Simulation summary

Crystal	Symmetry	System	Method	Remark	Result	measured
diamond (carbon)	-	substitutional Sn adjacent to substitutional Sn (Sn_C–Sn_C)	HSE	Sn_C–Sn_C(+2) may not be converged; Sn_C–Sn_C(+1) may not be converged	(1+/2+) defect level above the top of the valence band 1.07 eV; (1+/2+) defect level below the bottom of the conduction band 4.24 eV	-
Au2Sc	I4/mmm	-	r²SCAN	-	formation energy per atom -0.87 eV per atom	formation enthalpy -250.2 kJ/mol (high-temperature direct synthesis calorimetry)